With DFT-r2SCAN, we obtain for a sulfur-on-nitrogen substitution (4-fold site) in Nb₄N₅ (No. 87) (1 in 20) a substitution energy of 1.77 eV.

With DFT-r2SCAN, we obtain for GeVO₄ (No. 65) a bulk modulus of 262 GPa.

Calculations on a SrHf₂O₅(011) slab (No. 38) with DFT-r2SCAN yield a surface energy of 1.15 J/m2.

Calculations on TaTiAl₁₀ (No. 148) with EAM (force field) (remark: doubtful: it relaxed to a cell whose proportions differ from the given one's by over 8%) yield a volume of 17.0 Å³/atom.

With r2SCAN+rVV10, we obtain for La₄SnP₂ (No. 63) an elastic constant (C44) of 23.7 GPa, an elastic constant (C55) of 31.3 GPa and an elastic constant (C66) of 48.1 GPa.

Calculations on Tl₃AcSb₂Te₆ (No. 12) with r2SCAN+rVV10 yield a calculated least direct gap of 1.11 eV and a calculated band gap with spin-orbit coupling of 0.61 eV.

With DFT-HSE06, we obtain for hilgardite-type Pb₂B₅O₉I a calculated band gap of 4.15 eV.

With DFT-r2SCAN, we obtain for W₃Mo (No. 71) a percent change of axes for 1 percent of volume (a) of 0.34, a percent change of axes for 1 percent of volume (b) of 0.33 and a percent change of axes for 1 percent of volume (c) of 0.33.

With r2SCAN+rVV10, we obtain for P21/m TaSe3(001) on Ia-3 In2O3(100) (remark: this method failed a lab check: work of separation) a work of separation of 0.887 J/m².

With DFT-r2SCAN, we obtain for a Mg₃MoN₄(110) slab (No. 31) (outermost layer Mg, subsurface N and Mg) an outer atoms move out from slab middle (Mg) of -0.20 Å.

Calculations on rutile-type MgF₂(101) covered by Mo(110) with r2SCAN+rVV10 yield a spacing of 2.07 Å.

With DFT-r2SCAN, we obtain for Pd₆AuAl (No. 123) a volume of 15.0 Å³/atom.

Calculations on TbCu(SO₄)(OH)₃ (No. 62) with r2SCAN+U (remark: 4f moments left out; the magnetic order is undecided) yield a net moment of 0.08 μB/atom.

Calculations on p-type carriers in HgBeSe₂ (No. 122) with r2SCAN with spin–orbit coupling yield a highest power factor over relaxation time (with a coefficient of at least 100 microvolt per K, 300 K) of 7.7 ×10¹⁰ W/(m K² s).

With DFT-r2SCAN, we obtain for VMnB4 (I-4m2) a unscreened plasma energy of free electrons of 2.72 eV, a sunlight absorbed by an opaque piece of 44 %, a daylight through a 10 nm film of 22 % and a mean interband ε2 from 800 to 2500 nm of 41.

With DFT-r2SCAN, we obtain for a chemically disordered alloy of S₀.₂₆₂Sn₀.₇₃₈O₂ (No. 136) (remark: The cell didn't keep the structure that is given, since its atoms lie 0.29 Å (rms) from their sites, so its values are those of a distorted form; Its mixing energy is beyond any such alloy's, so the calculation probably failed) a volume of 12.4 Å³/atom.

With DFT-HSE06, we obtain for Ca₄H₆BrCl (No. 12) (-3% uniaxial strain along [010]) a longest distance from Cl to its first shell of neighbours of 3.342 Å and a mean transverse strain of 0.918 %.

With DFT-r2SCAN, we obtain for LiMg₅In₄ (No. 2) a net moment of 0.00 μB/atom.

With MS2, we obtain for L12 CrPt3 (Pm-3m) (+2.25% biaxial strain in the (110) plane) a density of states within about 0.2 eV of the Fermi level of 1.060 states/eV per atom, a mean Fermi velocity of 2.941 10⁵ m/s, a spin polarisation near the Fermi level of 48.51 %, a largest spin moment on one atom of 2.836 μB, an energy relative to the unstrained cell of 21.67 meV/atom and a mean in-plane stress, positive in tension of 10.18 GPa. Experimentally, unstrained CrPt3 (Pm-3m) has an ordered moment of 2.88 μB (for Cr, polarized neutron diffraction).

With r2SCAN+U+rVV10, we obtain for LiV₃Cl₈ (No. 166) an electrons per atom (filled shells, V 3d) of 3.5, a band centre from the Fermi level (filled shells, V 3d) of -1.69 eV, an electrons per atom (filled shells, Cl 3p) of 5.5 and a band centre from the Fermi level (filled shells, Cl 3p) of -3.90 eV.

Calculations on n-type carriers in ZnGaPS (No. 160) with r2SCAN with spin–orbit coupling yield a highest power factor over relaxation time (300 K) of 11 ×10¹⁰ W/(m K² s), a highest power factor over relaxation time (600 K) of 42 ×10¹⁰ W/(m K² s) and a highest power factor over relaxation time (900 K) of 90 ×10¹⁰ W/(m K² s).

With DFT-r2SCAN, we obtain for a CsTi₂SbO₆(112̄2) slab (No. 173) a surface energy of 0.44 J/m2.

Calculations on hydrogen at an interstitial site in Mg₅SeS₄ (No. 139) with DD-RSH-CAM yield a transition level above valence band (+1/-1) of 3.11 eV and a transition level below conduction band (+1/-1) of 1.00 eV.

Calculations on Ca2Ir3Ge4 (Cmce) with DFT-r2SCAN yield a mean Bader basin volume (Ca) of 12.6 Å³, a mean Bader basin volume (Ir) of 21.9 Å³ and a mean Bader basin volume (Ge) of 16.8 Å³.